Calculated properties

Within r2SCAN+U, KFe3(SeO4)2(OH)6 [R-3m] is found to have an effective hole mass parallel to the ab plane of 0.98 m_e and a m_h* along c of 38 m_e.
monoclinic BaRhBi [C2/m] was studied in r2SCAN+rVV10, where its principal EFG component V_zz at the Bi site equals 33.0 ×10²¹ V/m², its Bi-site field-gradient asymmetry parameter equals 0.55, its Bi quadrupolar coupling magnitude equals 337 MHz and its highest-frequency Bi NQR line equals 54.8 MHz.
Within DFT (r2SCAN), Rh4Pd2Sn2B [I4/mmm] is found to have an unscreened plasma energy of the conduction electrons of 2.36 eV, a smallest principal Drude plasma energy ħω_p of 1.86 eV, a lowest-energy plasmon of 17.70 eV, a localised surface plasmon Q factor (−ε_1/ε_2) for 633 nm light of 0.26, a solar absorptance of an opaque sample of 37 % and a T_vis of a 10 nm film of 21 %.
monoclinic SrCuSbOSe2 [P21/m] was studied in r2SCAN+SOC (remark: The undoped crystal's own electrons and holes change the coefficient by 10 μV/K or more up to 10¹⁸ per cm³ at 900 K, and the second set's often at heavier doping and lower temperature too. Those values hang on the gap, and on giving electrons and holes the same relaxation time. r2SCAN usually makes a gap too narrow. HSE06 gives these bands a gap of 1.78 eV), where its Seebeck coefficient S of the undoped material in its most conductive direction at 600 K equals -911 uV/K, its Seebeck coefficient S of the undoped material in its most conductive direction at 900 K equals -612 uV/K and its Seebeck coeff. (intrinsic, 2nd most conductive direction, 600 K) equals -155 uV/K.
trigonal YbCd(OH)2Br2 [P3m1] was studied in r2SCAN+rVV10, where its monolayer thickness excluding van der Waals radii equals 8.68 Å, its monolayer strain on release from the crystal equals -0.5 %, its bulk layer spacing d equals 10.35 Å and its closest atomic contact between neighboring layers equals 2.84 Å.
monoclinic Ta2TeSe2 [P21/m] was studied in DFT (r2SCAN), where its density equals 9.79 g cm⁻³, its decomposition energy (negative if stable) equals 13 meV atom⁻¹, its cohesive energy E_c equals 5.36 eV atom⁻¹ and its total density of states (TDOS) at E_F equals 0.39 per eV per atom.
Within r2SCAN+U, orthorhombic FeZrF6 [Immm] is found to have a m_h* along c of 18 m_e, an effective mass of holes in the a direction of 38 m_e and a m_h* along b of 40 m_e.
tetragonal Ta4Pt [I4/m] was studied in hybrid DFT (HSE06), where its near-Fermi-level density of states (DOS, window half-width ≈ 0.4 eV) equals 0.580 states/eV per atom.
C on N's site next to interstitial O in β-Si3N4 [P63/m] was studied in hybrid DFT (HSE06), where its magnetic moment (q = +2) equals 1 μB, its magnetic moment (q = +1) equals 0 μB, its magnetic moment (q = 0) equals 1 μB and its magnetic moment (q = -1) equals 0 μB.
tetragonal ordered Zr0.25Ti0.75Ir [P4/mmm] was studied in DFT (r2SCAN), where its distance between the nearest titanium and iridium atoms equals 2.63 Å and its distance between the nearest zirconium and iridium atoms equals 2.87 Å.
Ba3SrMo4O16 [P1] was studied in r2SCAN's bands fitted to HSE06's (with spin-orbit coupling), where its input bandgap (HSE06+SOC) equals 5.47 eV.
Within DD-RSH-CAM, GaSF [R3m] (at 2 GPa) is found to have a calculated smallest direct gap of 5.814 eV.
Within r2SCAN+rVV10, Np-237 Moessbauer spectrometry of monoclinic AgNpBr6 [C2/m] is found to have a neptunium isomer shift referenced to NpAl2 of -5 mm/s.
Within r2SCAN+rVV10, amorphous Hf52Si48 oxynitride with 50% N (remark: a learned potential made the glass; this method failed its lab check; its conductivities tend to be low) is found to have a thermal conductivity at 600 K from Allen-Feldman theory of 0.898 W/(m K).
orthorhombic Cs2SO4 was studied in DFT (r2SCAN), where its principal EFG component V_zz at the S site equals -0.40 ×10²¹ V/m², its S-site field-gradient asymmetry parameter equals 0.43, its S quadrupolar coupling magnitude equals 0.670 MHz and its highest-frequency S NQR line equals 0.345 MHz. Experimentally, it has a field gradient asymmetry of 0.4 (for S, give or take 0.1, by solid-state NMR) and a quadrupole coupling of 0.813 MHz (for S, give or take 0.05, for ³³S, by solid-state NMR).
trigonal IrSeCl [P3m1] was studied in hybrid DFT (HSE06), where its calculated minimum direct band gap equals 2.64 eV, its calculated band gap including spin-orbit coupling equals 2.13 eV and its calculated min. direct gap (incl. SOC) equals 2.17 eV.
Within WC, orthorhombic ZrVPd2Si4 [Pmmm] is found to have a near-Fermi-level density of states (DOS, window half-width ≈ 0.2 eV) of 0.534 states/eV per atom.
monoclinic GdScBr6 [C2] (calculated at 300 K) was studied in r2SCAN+rVV10, where its intragrain lattice thermal conductivity along a for a grain size of 100 nm equals 0.65 W/(m K), its intragrain lattice thermal conductivity along b for a grain size of 100 nm equals 0.63 W/(m K) and its c-axis κ_ph within one 100 nm crystallite equals 0.32 W/(m K).
Within DFT (r2SCAN), trigonal PdTeSe [P3m1] is found to have a ρ_0λ within the basal plane of 15.14 10⁻¹⁶ Ω m² and a product of resistivity and electron mean free path along the c direction of 17.84 10⁻¹⁶ Ω m².
Within r2SCAN+U+rVV10 shifted to the HSE06 gap, triclinic KCd2MnBr8 [P-1] is found to have a refractive index at 589 nm at 47° to the c axis of 0.95, a n(589 nm) at 30° from the b axis of 1.37 and a refractive index at 589 nm at 44° to the c axis of 1.87.
Within r2SCAN+rVV10 shifted to the HSE06 gap, monoclinic K2Tl3Cl5 [C2/m] is found to have a refractive index in the long-wavelength limit of 1.91, a high-frequency dielectric constant of 3.65, a refractive index at a wavelength of 589 nm of 1.98, a birefringence in the long-wavelength limit of 0.093, a birefringence Δn at 589 nm of 0.098 and a V_d of 18.
Within DD-RSH-CAM, trigonal AlSiCN [P3m1] is found to have a calculated smallest direct gap of 5.707 eV.
monoclinic Ag2CdSiTeS3 [Cm] was studied in DFT (r2SCAN), where its C46 equals -0.7 GPa.
Within DFT (r2SCAN), NbPd9Sn2 [P4/mmm] is found to have a real relative permittivity (n² − k²) at 633 nm of -1.3 and an ε″(633 nm) of 35.